[measured] Y3MnAu5 (R-3, probably in a planar helix, by magnetic susceptibility, on a polycrystal, at low temperature): magnetic order = antiferromagnetic
[measured] AlTm (Pbcm, at 4.2 K, by magnetisation measurements): magnetic order = antiferromagnetic
[measured] UAlIr (P-62m, by magnetisation measurements, on a single crystal, at low temperature): magnetic order = ferromagnetic
[measured] Pt2SnU2 (P42/mnm, by neutron diffraction, at low temperature): magnetic order = antiferromagnetic